Task: estimate the r2SCAN+rVV10 shifted to the HSE06 gap result for Rb$_{3}$PuSb$_{2}$Te$_{6}$ (#12).
Answer: refractive index at long wavelengths 2.89, electronic permittivity 8.37, refractive index at 589 nm 3.38, birefringence at long wavelengths 0.353, birefringence at 589 nm 0.695 and onset of direct absorption at 1 per μm 2.14 eV

Task: estimate the r2SCAN+rVV10 result for Cs$_{3}$Lu$_{2}$Cl$_{9}$ (#167) (at 300 K).
Answer: median free path (heat carriers) 11 nm, median speed (heat carriers) 1.4 km/s and median lifetime (heat carriers) 6.0 ps

Task: estimate the r²SCAN result for NdNbO$_{4}$ (#15).
Answer: mean phonon frequency (Nd) 143 cm-1, mean phonon frequency (Nb) 263 cm-1 and mean phonon frequency (O) 428 cm-1

Q: What does HSE06 + spin-orbit coupling give for valence-band holes in Au$_{2}$HfTe$_{3}$ (#12)?
A: The highest power factor over relaxation time (300 K) is 9.5 ×10¹⁰ W/(m K² s), the highest power factor over relaxation time (600 K) is 23 ×10¹⁰ W/(m K² s) and the highest power factor over relaxation time (900 K) is 36 ×10¹⁰ W/(m K² s).

Task: estimate the r²SCAN result for Si migration by the interstitial mechanism in YOF (R-3m) (rhombohedral, charge 0) (remark: In r2SCAN a form with the displaced host atom further from the guest, or the host further rearranged, lies up to 0.4 eV below the lowest compact form; In r2SCAN the search met a form with two or more host atoms on other elements' sites, 1.7 eV under the path's top).
Answer: migration barrier (within the (0 0 1) plane) 1.10 eV and upper bound on the migration barrier (in all three dimensions) 1.40 eV

Task: estimate the r2SCAN+rVV10 result for Y$_{4}$Bi$_{3}$As (#65).
Answer: field gradient Vzz (As) -0.81 ×10²¹ V/m², field gradient's asymmetry (As) 0.88, quadrupole coupling size (As) 6.12 MHz and highest NQR line (As) 3.43 MHz

Task: estimate the r²SCAN result for ZrPd$_{2}$ (#139).
Answer: phonon-limited resistivity at 300 K 16.0 μΩ cm

Q: What does r²SCAN give for Ba2CrPaS6 (P21/c)?
A: The quadrupole coupling size (Cr) is 0.246 MHz and the highest NQR line (Cr) is 0.141 MHz.

Task: estimate the HSE result for Cs$_{3}$InF$_{4}$ (#160).
Answer: calculated band gap 4.08 eV

Q: What does r2SCAN+rVV10 give for C8H5F3N2 (P32)?
A: The energy above hull is 294 meV/atom, the cohesive energy is 5.14 eV/atom and the density is 1.68 g/cm³.

Task: estimate the r²SCAN result for tetragonal CrGa5Hf (P4/mmm).
Answer: log moment slope with log volume 1.56 and hydrostatic bulk modulus 96.4 GPa

Task: estimate the GGA-PBEsol result for SrCdS2O8 (R-3) (on the lattice of SrMgS2O8).
Answer: bulk modulus 89 GPa

Task: estimate the r2SCAN+U result for YCoW2O8 (P2).
Answer: electron effective mass 7.10 electron masses

Task: estimate the GGA-PBEsol result for CdSnGeZnO4 (Pm) (+3% shear strain between [010] and [001]).
Answer: calculated smallest direct gap 0.709 eV

Q: What does r2SCAN+rVV10 with HSE06 band edges give for a Br substitutional on Se (BrSe) in BaSe$_{3}$ (#113) (site 4e at 0.19 0.69 0.48)?
A: The transition level above valence band (+1/0) is 0.78 eV, the transition level below conduction band (+1/0) is 1.13 eV, the transition level above valence band (0/-1) is 1.19 eV and the transition level below conduction band (0/-1) is 0.73 eV.

Task: estimate the r²SCAN result for Gd4O4Se3 (Cm).
Answer: largest atomic moment 6.86 μB, magnetisation 0.00 T and lead of parallel spins over the best other order -6 meV per magnetic atom

Q: What does r2SCAN with HSE06 band edges give for a Li substitutional on Sr (LiSr) in SrCuSbOSe$_{2}$ (#11) (in the growth that favours it most)?
A: The formation energy with Fermi level at valence band top (charge 0) is 1.08 eV and the formation energy with Fermi level at valence band top (charge -1) is 1.14 eV.

Task: estimate the r²SCAN result for CrPd6Bi (P4/mmm).
Answer: mean Bader basin volume (Cr) 11.1 Å³, mean Bader basin volume (Pd) 16.4 Å³ and mean Bader basin volume (Bi) 18.3 Å³

Task: estimate the PBEsol+DMFT result for a Ti substitutional on Ca (TiCa) in davemaoite (CaSiO$_{3}$) (#221) (1 in 8).
Answer: largest lasting moment of a d shell in the paramagnet 1.946 μB and largest instantaneous moment of a d shell 2.017 μB

Task: estimate the r²SCAN result for Ni$_{6}$B$_{2}$P (#71).
Answer: interband ε2 (0.5 eV) 97, interband ε2 (0.75 eV) 71, interband ε2 (1 eV) 41, interband ε2 (1.25 eV) 27, interband ε2 (1.5 eV) 23 and interband ε2 (2 eV) 18

Task: estimate the HSE06 + spin-orbit coupling result for the Al$_{x}$Ga$_{1-x}$As (x = 0.25)/GaAs interface on GaAs$_{0.4375}$P$_{0.5625}$(001).
Answer: electron barrier from the first layer into the second -0.151 eV, hole barrier from the first layer into the second -0.152 eV, calculated first layer's gap 1.720 eV and calculated second layer's gap 1.417 eV
As measured, the interface of GaAs with Al0.25Ga0.75As has a conduction band offset of 0.2 eV (in size, approximate composition) and a valence band offset of 0.1 eV (in size, approximate composition).

Task: estimate the r2SCAN0 result for ZrIrSn (#190).
Answer: formation energy -1.02 eV per atom

Task: estimate the r2SCAN+rVV10 result for TiAs$_{2}$O$_{6}$F$_{2}$ (#147) (remark: doubtful: it includes the strain energy of another functional's geometry).
Answer: formation energy -2.11 eV per atom

Task: estimate the HSE result for Se$_{8}$S (#5).
Answer: calculated least direct gap 1.91 eV and calculated band gap with spin-orbit coupling 1.71 eV

Q: What does r²SCAN give for Mg$_{2}$In$_{8}$Sn (#123)?
A: The permittivity at 633 nm (ε1) is -40 and the permittivity at 633 nm (ε2) is 22.

Task: estimate the r²SCAN result for La$_{3}$Ni$_{2}$Ag$_{2}$Si$_{4}$ (#71).
Answer: mean Bader basin volume (La) 21.9 Å³, mean Bader basin volume (Ni) 14.7 Å³, mean Bader basin volume (Ag) 23.3 Å³ and mean Bader basin volume (Si) 20.0 Å³

Q: What does r²SCAN give for Zr3Mn2Ga6 (Pmmn)?
A: The share of the positive part of the expansion at 300 K that modes with a negative Grüneisen parameter cancel, by r2SCAN is 0.00 % and the mean linear thermal expansion at 300 K in the full quasi-harmonic approximation by r2SCAN is 12.3 10⁻⁶/K.

Q: What does r²SCAN give for FeAuSn$_{2}$ (#164)?
A: The formation energy is 0.02 eV per atom.

Q: What does HSE06+D3 give for huntite-type GdFe$_{3}$(BO$_{3}$)$_{4}$?
A: The elastic constant C33 is 221 GPa, the elastic constant C44 is 51.7 GPa and the elastic constant C66 is 76.4 GPa.

Task: estimate the r2SCAN+rVV10 shifted to the HSE06 gap result for PbSmInBr$_{6}$ (#163) (remark: 4f levels left out).
Answer: onset of direct absorption at 1 per μm 3.83 eV, calculated onset above band gap 0.11 eV, onset of direct absorption at 10 per μm 3.94 eV, direct absorption at 589 nm 0.00 per μm and efficiency of an ideal solar cell 0.5 μm thick by direct absorption 0.2 %

Q: What does HSE give for Ca2MnSbO6 (P-1)?
A: The calculated band gap is 2.72 eV.

Q: What does r²SCAN give for BaZrO3 (I4/mcm) (remark: doubtful: two programs disagree under PBEsol)?
A: The shear modulus (Hill average) is 95.62 GPa, the Young's modulus (Hill average) is 238.9 GPa, the elastic constant C44 is 84.59 GPa, the Poisson's ratio (Hill average) is 0.249, the longitudinal speed of sound in a polycrystal is 6.810 km/s and the transverse speed of sound in a polycrystal is 3.936 km/s.
Measurements on BaZrO3 (Pm-3m) find a Young's modulus of 243 GPa and a Poisson's ratio of 0.31. Measurements on BaZrO3 (cubic perovskite, Pm-3m) find a shear modulus of 103 GPa.